Calculated properties

a hydrogen-like model (on r2SCAN+rVV10's band mass) gives interstitial Zn in Bi4SeS5 in C2/m (remark: a hydrogen-like estimate) a defect's donor level, below the conduction-band bottom of 0.00 eV and a defect's deepest level, from the nearer band edge of 0.00 eV.
r2SCAN with HSE06 band edges predicts that interstitial F in KY3F10 in Fm-3m has a zero phonon line (electron capture at charge 0) of 7.43 eV, a relaxation energy (electron capture at charge 0) of 2.17 eV, a mean phonon energy (electron capture at charge 0) of 42 meV, a lower bound on the Huang Rhys factor (electron capture at charge 0) of 52.3, a classical barrier to nonradiative capture (electron capture at charge 0) of 3.18 eV and an emission peak if radiative (electron capture at charge 0) of 5.26 eV.
r2SCAN gives hexagonal intermetallic Y₁₀PdCd₃ in P6₃/mmc, no. 194 a states at the Fermi level per eV per atom of its element (Y 4d) of 0.56, a states at the Fermi level per eV per atom of its element (Pd 4d) of 0.035 and a states at the Fermi level per eV per atom of its element (Cd 4d) of 0.013.
r2SCAN predicts that monoclinic TlGdW₂O₈ (thallium gadolinium tungsten oxide) in C2/c, no. 15 has a mean electron effective mass of 2.20 electron masses.
r2SCAN predicts that monoclinic Na₂Cu₂SnS₄ (sodium copper tin sulfide) in C2/m, no. 12 has a nearest neighbours (Cu–S) of 2.30 Å, a nearest neighbours (Sn–S) of 2.58 Å and a nearest neighbours (Na–S) of 2.86 Å.
r2SCAN predicts that orthorhombic YPS in Pnma, no. 62 (calculated at 600 K) has a frequency below which heat is carried in 100 nm grains (50%) of 91 cm-1 and a frequency below which heat is carried in 100 nm grains (90%) of 186 cm-1.
r2SCAN gives hexagonal CuTi₄N₂S in P6̄m2, no. 187 a field gradient Vzz (Cu) of -5.78 ×10²¹ V/m², a field gradient's asymmetry (Cu) of 0.00, a quadrupole coupling size (Cu) of 30.8 MHz, a highest NQR line (Cu) of 15.4 MHz, a field gradient Vzz (N) of 0.02 ×10²¹ V/m² and a field gradient Vzz (S) of 3.64 ×10²¹ V/m².
HSE06 predicts that hexagonal intermetallic SrPd₂Al₃ in P6/mmm, no. 191 (using the SrCu₂Al₃ cell parameters) has a density of states within about 0.2 eV of the Fermi level of 0.487 states/eV per atom.
r2SCAN predicts that a-Co₈₀P₂₀ (remark: a learned potential made the glass) has a density of 8.122 g/cm³, a mean coordination of 12.1, a mean bond length of 2.484 Å and a formation energy of -0.0968 eV/atom.
r2SCAN+rVV10 predicts that a cubic Rb₂S(110)/cubic Si(110) stack has a work of separation of 0.93 J/m², a shortest distance across of 2.18 Å and an interface dipole of -3.33 eV.
SevenNet-0 (machine-learned potential) predicts that orthorhombic Ba₂SrY₃Ag₃Al₃ in Imm2, no. 44 has a volume of 28 Å³ per atom.
r2SCAN+rVV10 gives melt-quenched amorphous 47.2In₂O₃-42.5ZnO-10.2Ga₂O₃ (mol%) (remark: a learned potential made the glass) a harmonic heat capacity (100 K) of 0.184 J/(g K), a harmonic heat capacity (150 K) of 0.264 J/(g K), a harmonic heat capacity (200 K) of 0.324 J/(g K), a harmonic heat capacity (250 K) of 0.368 J/(g K), a harmonic heat capacity (300 K) of 0.399 J/(g K) and a harmonic heat capacity (400 K) of 0.437 J/(g K).
r2SCAN+rVV10 predicts that Rb2KBiBr6 in P21/c has an energy above hull of 13 meV/atom, a cohesive energy of 2.96 eV/atom, a density of 4.01 g/cm³ and a formation energy with spin-orbit coupling of -1.515 eV/atom.
r2SCAN predicts that tetragonal YPdSb₂ (yttrium palladium antimonide) in P4/nmm, no. 129 has a states at Fermi level with spin-orbit coupling of 0.55 per eV per atom.
r2SCAN gives tetragonal intermetallic TiMn₂Ga₅ in I4/mmm, no. 139 a nearest neighbours (Mn–Ga) of 2.58 Å and a nearest neighbours (Ti–Ga) of 2.74 Å.
r2SCAN gives NaIF6 in R-3 a quadrupole coupling size (I) of 12.2 MHz, a highest NQR line (I) of 3.65 MHz, a field gradient Vzz (F) of 13.5 ×10²¹ V/m² and a field gradient's asymmetry (F) of 0.05.
r2SCAN shifted to the HSE06 gap predicts that tetragonal BiPO₄ in I4₁/amd, no. 141 has a refractive index at 589 nm (across c) of 1.95 and a refractive index at 589 nm (along c) of 2.06.
HSE06 + SOC predicts that holes in La3WN5 in I4/mcm has a Seebeck coefficient at 600 K (doping 1e+18 per cm³) of 742 μV/K, a Seebeck coefficient at 600 K (doping 1e+19 per cm³) of 544 μV/K, a Seebeck coefficient at 600 K (doping 1e+20 per cm³) of 346 μV/K and a Seebeck coefficient at 600 K (doping 1e+21 per cm³) of 155 μV/K.
r2SCAN+rVV10 gives P42/nmc ZrO2(100) on Ia-3 Y2O3(110) a work of separation of 3.12 J/m², a shortest distance across of 2.10 Å and an interface dipole of 1.14 eV.
PBEsol predicts that rhombohedral Zr₃Si₄C₇ in R3m, no. 160 has a formation energy of 0.0 eV per atom.
r2SCAN+rVV10 predicts that hexagonal intermetallic TiNiAl in P6₃/mmc, no. 194 has a formation energy of -0.5 eV per atom.
r2SCAN predicts that the (111) surface of L12 Pt3In in Pm-3m (ending in Pt3In over Pt3In) has a surface energy of 1.4 J/m².
r2SCAN gives CdBe2F6 in C2/c an energy above hull of 33 meV/atom, a cohesive energy of 4.68 eV/atom and a density of 3.59 g/cm³.
r2SCAN+rVV10 and r2SCAN gives orthorhombic Ba₂YInS₅ (barium yttrium indium sulfide) in Cmc2₁, no. 36 a strongest Raman line of 341 cm-1, a strongest Raman line percent of area of 14, a strongest Raman line efficiency of 360 ×10⁻⁹ per cm per sr, a total Raman efficiency of 2500 ×10⁻⁹ per cm per sr and a mean electronic permittivity of 5.34.
r2SCAN predicts that the AuCu₃/ZnO(0001) metal-semiconductor junction has an interface energy of 1.16 J/m².
PBE predicts that BeAlSiO4(OH) in P21/c has a lattice constant a of 4.679 Å, a lattice constant b of 14.487 Å, a lattice constant c of 4.827 Å and a cell angle β of 100.37 degrees. When it is measured, c = 4.633 Å (euclase, monoclinic, single crystal, 300 K, P21/a setting, single-crystal XRD, on the paper's own axes).
r2SCAN gives trigonal intermetallic La₃Ag₂Al in P3̄m1, no. 164 a field gradient Vzz (Al) of -0.25 ×10²¹ V/m², a field gradient's asymmetry (Al) of 0.00, a quadrupole coupling size (Al) of 0.899 MHz and a highest NQR line (Al) of 0.270 MHz.
r2SCAN predicts that tetragonal intermetallic YSc₅Al₄ in P4/mmm, no. 123 has a site moments (Y) of 0.20 μB.
PBEsol predicts that tetragonal intermetallic TaNbZn₄Tl₂ in P4/mmm, no. 123 (superlattice period 2 + 2) has a volume of 17 Å³ per atom.
r2SCAN gives Ga3AlP2Sb2 in P3m1 (+2% uniaxial strain along [11-20]) a lowest optical phonon at the zone centre (negative if imaginary) of 42.94 cm⁻¹.
r2SCAN predicts that cubic SrB₆ (strontium boride) in Pm3̄m, no. 221 has a colour CIELAB (L*) of 63, a colour CIELAB (a*) of -4, a colour CIELAB (b*) of -3 and a colour CIELAB (C*) of 5.
HSE06+BSE gives tetragonal BaSr₃S₄ (barium strontium sulfide) in P4/mmm, no. 123 a refractive index at 589 nm with excitons of 2.406.